Simulation summary

We ran r2SCAN on monoclinic Mg₂Pd₅Pt₅ (C2/m) and found that its absorption of a small sphere in water (400 to 700 nm) is 16 μm²/μm³ and its absorption of a small sphere in water (700 to 1350 nm) is 3.2 μm²/μm³. We ran r²SCAN+rVV10 with HSE06 band edges on K on Ba's site in Ba2SeS (R-3m) (remark: further charges may be stable) and found that its zero phonon line (electron capture at charge 0) is 2.46 eV, its relaxation energy (electron capture at charge 0) is 0.41 eV, its mean phonon energy (electron capture at charge 0) is 17 meV, its lower bound on the Huang Rhys factor (electron capture at charge 0) is 23.5, its classical barrier to nonradiative capture (electron capture at charge 0) is 2.61 eV and its emission peak if radiative (electron capture at charge 0) is 2.06 eV. When neutral V_{Se} in rhombohedral Sn₂Ge₂SeTe₃ (R3m) (supercell size: 32 atoms) is calculated with PBEsol (remark: doubtful), the calculated gap between filled and empty levels is 0.000 eV. When Sc6P3Se2S (C2/m) is calculated with r2SCAN, the width of hyperbolic range is 0.00 eV and the mean interband ε2 from 800 to 2500 nm is 3.8. We ran PBEsol on rhombohedral ScAlPAs (R3m) (biaxially strained by +1% in the (11-20) plane, cell otherwise fixed) and found that its lowest optical phonon at the zone centre (negative if imaginary) is 27.51 cm⁻¹, its mean electronic relative permittivity is 9.385 and its long-wavelength refractive index (mean over directions) is 3.063. When monoclinic Mg₂TaNbN₄ (P2/m) is calculated with r2SCAN, the unscreened plasma energy of free electrons is 5.19 eV, the least unscreened plasma energy over polarisations is 2.67 eV, the lowest plasmon is 2.03 eV, the width of clear window above plasmon is 0.30 eV, the sunlight absorbed by an opaque piece is 50 % and the daylight through a 10 nm film is 86 %. We ran HSE06 on tetragonal Ca₂YbCu₂O₄Cl₂ (I4/mmm) and found that its sizes of the largest moments within atomic spheres (Yb) is 0.92 μB and its sizes of the largest moments within atomic spheres (Cu) is 0.46 μB. We ran r2SCAN on orthorhombic CuMg₂BS₄ (Pmn2₁) and found that its calculated band gap is 2.7 eV. When orthorhombic distrontium diborate (Immm) is calculated with r2SCAN, the electron density of states mass is 0.58 m_e, the effective density of conduction states at 300 K is 1.1e+19 per cm³, the distance to the next conduction band is 1.57 eV, the hole mass is 1.8 m_e, the hole density of states mass is 2.4 m_e and the effective density of valence states at 300 K is 9.6e+19 per cm³. When rhombohedral calcium hafnium oxide (R-3) (at 600 kelvin) is calculated with r2SCAN, the lattice thermal conductivity within one 100 nm grain (a) is 3.7 W/(m K), the lattice thermal conductivity within one 100 nm grain (b) is 3.7 W/(m K) and the lattice thermal conductivity within one 100 nm grain (c) is 2.6 W/(m K). When ThMg2Si2 (P4/mmm) is calculated with r2SCAN, the magnetic moment is 0.0 μB/atom. We ran r2SCAN on tetragonal Mn₃Zn (P4/mmm) (remark: metallic, and in good metals electrons carry most of the heat) and found that its bulk over shear modulus is 1.56, its longitudinal sound speed is 4.93 km/s, its transverse sound speed is 2.90 km/s, its mean sound speed is 3.21 km/s, its Debye temperature is 392 K and its minimum lattice thermal conductivity is 1.0 W/(m K). We ran r2SCAN on Pd2P2O7 (C2/m) and found that its shear modulus is 36.8 GPa, its Young's modulus is 95.4 GPa, its Poisson ratio is 0.29, its density is 4.60 g/cm³, its hydrostatic bulk modulus is 44.7 GPa and its universal anisotropy index is 15. When huntite-type erbium ferroborate (R32) is calculated with r²SCAN+U, the volume is 10 Å³/atom. Measurements on it find a volume of 10.03 Å³/atom (296 K, diffraction). We ran r2SCAN on rhombohedral Y₄Pd₃ (R-3m) and found that its nearest neighbours (Y–Pd) is 3.00 Å. When tetragonal FrRb₂VTe₄ (I-42m) is calculated with r2SCAN, the hole mass (harmonic mean over directions) is 0.863 m_e. We ran r²SCAN+rVV10 on monoclinic Ba₄GeI₃ (P2/c) and found that its calculated band gap is 0.0 eV. We ran r²SCAN shifted to the HSE06 gap on orthorhombic K₂PdPtO₄ (Amm2) and found that its onset of direct absorption at 10 per μm is 1.79 eV and its efficiency of an ideal solar cell 0.5 μm thick by direct absorption is 28.3 %. We ran r2SCAN on tetragonal Mn₂PtPd (P4/mmm) (remark: not the ground state) and found that its magnetic moment is 2.3 μB/atom. When cubic HfCo₅ (F-43m) is calculated with HSE06, the density of states within about 0.2 eV of the Fermi level is 0.751 states/eV per atom, the spin polarisation near the Fermi level is -42.65 % and the largest spin moment on one atom is 1.940 μB. We ran r2SCAN on monoclinic Ca₈Cu₂Al (C2/m) and found that its states at the Fermi level per eV per atom of its element (Ca 3d) is 0.49, its states at the Fermi level per eV per atom of its element (Cu 3d) is 0.034 and its states at the Fermi level per eV per atom of its element (Al 3p) is 0.70. We ran r²SCAN+D4 on rhombohedral Cs₃Rb₂AuBi₂ (R-3m) and found that its calculated band gap is 0.9 eV. When trigonal TlMgPuCl₆ (P-31c) is calculated with r²SCAN+rVV10 shifted to the HSE06 gap, the refractive index at long wavelengths is 1.70, the electronic permittivity is 2.89, the refractive index at 589 nm is 1.72, the birefringence at long wavelengths is 0.024, the birefringence at 589 nm is 0.026 and the Abbe number is 46. We ran r2SCAN on tetragonal Tb₂MgGe₂ (P4/mbm) (remark: 4f moments left out) and found that its magnetic moment is 0.0 μB/atom.